{"compound": "Ir₃Pa₂Ba(010)", "space_group": "Cmcm, #63", "method": "r2SCAN meta-GGA", "E_surf [J/m²]": 0.19}
{"compound": "Mo₂ZrO₈", "space_group": "Pmn2₁, #31", "method": "DD-r2SCANH with spin-orbit coupling", "calculated VBM–CBM gap [eV]": 6.04}
{"compound": "ReVS₄", "system": "2D sheet, in the unit cell of MoReS₄", "method": "r2SCAN meta-GGA", "calculated lowest direct band-gap energy E_dir [eV]": 1.248}
{"compound": "ZrCeN₂Se", "space_group": "P3m1, #156", "method": "r2SCAN meta-GGA", "magnetization M [μB per atom]": 0.00}
{"compound": "SnIF", "space_group": "Pnma, #62", "method": "r2SCAN+rVV10", "cell volume per atom [Å³ per atom]": 27.0}
{"compound": "NbPb₂LiO₅", "space_group": "P4mm, #99", "method": "r2SCAN meta-GGA", "calculated density [g/cm³]": 7.08, "ΔE vs. competing phases [meV atom⁻¹]": 66, "cohesive energy Ec [eV/atom]": 5.13}
{"compound": "PtCo₂Nb", "space_group": "I4̄m2, #119", "system": "double counting: fixed, kelvin: 600", "method": "PBEsol+DMFT at 600 K with a fixed double counting", "magnetic-ion share of the DMFT DOS at the gap edge where that share is smaller (0 if gapless or if a wide band sets the gap) [%]": 0.0}
{"compound": "HfSiO4", "space_group": "I41/amd", "method": "DFT (PBE)", "cell volume per atom [Å³ per atom]": 11.1, "expt.": "volume 10.73 Å³/atom (diffraction)"}
{"compound": "CuLi₂P", "space_group": "P6₃/mmc, #194", "method": "HSE06 hybrid DFT", "calculated VBM–CBM gap [eV]": 0.00}
{"compound": "Al₇Mg", "space_group": "P6̄m2, #187", "method": "PBE+D3", "cell volume per atom [Å³ per atom]": 16.7}
{"compound": "MgCuCsTe₂", "space_group": "I4̄m2, #119", "method": "r2SCAN+rVV10", "volumetric elastic modulus [GPa]": 27, "shear modulus [GPa]": 16, "Young's modulus (Y) [GPa]": 40}
{"compound": "IrNi₃Ge₃Sb", "space_group": "Pm, #6", "method": "r2SCAN meta-GGA", "calculated density [g/cm³]": 9.83, "ΔE vs. competing phases [meV atom⁻¹]": 57, "cohesive energy Ec [eV/atom]": 4.66, "electronic DOS g(EF) [per eV per atom]": 0.41}